With r2SCAN+U, we obtain for chiolite-type Na5Cr3F14 a volume of 12.3 Å³/atom. In the lab, Na5Cr3F14 (P21/c) shows a volume of 12.55 Å³/atom (293 K, diffraction).

With PET-OMAD-S (machine-learned potential), we obtain for MgHfZrPd (space group P4mm) a bulk modulus of 83 GPa.

With DFT (PBEsol), we obtain for GdCoAl5 (space group P4/mmm) a lowest optical phonon at the zone centre (negative if imaginary) of 151.6 cm⁻¹.

With r2SCAN+SOC, we obtain for valence-band holes in rock salt HoBi (remark: The undoped crystal's own electrons and holes change the coefficient by 10 μV/K or more up to 10²¹ per cm³ at 300 K, up to 10²¹ at 600 K and up to 10²¹ at 900 K, and the second set's often at heavier doping and lower temperature too. Those values, of which some even have their sign reversed, hang on the overlap, and on giving electrons and holes the same relaxation time. r2SCAN can close a real gap. In the DFT code and without spin-orbit coupling, HSE06 gives these bands no gap) a highest power factor over relaxation time (900 K) of 0.0078 ×10¹⁰ W/(m K² s).